formula	symmetry	system	experiment	functional	remark	result
CuGa5S8	P-42m	-	-	r2SCAN meta-GGA	signs depend on the cell's orientation	r41^el 1.62 pm/V; r63^el 1.71 pm/V
tetragonal SrInSn2	P4/mmm	-	-	r2SCAN meta-GGA	-	EFG Vzz (Sr) -3.09 ×10²¹ V/m²; strontium electric field gradient (EFG) asymmetry parameter 0.00; abs(CQ) for Sr 22.8 MHz; highest pure quadrupole resonance frequency of strontium 3.80 MHz; EFG Vzz (In) -3.26 ×10²¹ V/m²; indium electric field gradient (EFG) asymmetry parameter 0.00
BaMg4In8	I4/mmm	-	-	r2SCAN meta-GGA	-	modulus of elasticity in shear 16.3 GPa; E 43.1 GPa; Poisson's ratio 0.33; crystal density 5.73 g/cm3; bulk modulus 40.9 GPa; universal elastic anisotropy index 0.01
tetragonal Ti10FeAs5	I422	-	-	r2SCAN meta-GGA	-	density of states at the Fermi energy 0.65 per eV per atom
monoclinic La3Pd4Ga2	C2/m	-	-	r2SCAN meta-GGA	-	minimum Pd–Ga interatomic distance 2.53 angstrom; minimum La–Pd interatomic distance 3.05 angstrom
triclinic Pt(IO3)4	P-1	-	-	r²SCAN+rVV10	-	hole density-of-states effective mass 9.6 m_0; effective density of states for holes at room temperature 7.4e+20 cm^-3; energy separation between the two highest valence bands 0.03 eV
chalcopyrite ZnSiAs2	I-42d	-	band gap 1.74 eV (experimental pseudodirect gap quoted from Landolt-Börnstein)	DSH	-	calculated widest band gap in the vicinity of the Fermi level 1.809 eV; calculated E_gap (HOMO-LUMO) 1.809 eV
orthorhombic SrB2O4 (strontium metaborate)	Pbcn	chlorine on the oxygen site, 8d site (0.09, 0.24, 0.59)	-	HSE06 hybrid DFT	-	(+1/−1) thermodynamic transition level above the valence band edge 4.60 eV; (+1/−1) thermodynamic transition level below the conduction band edge 2.23 eV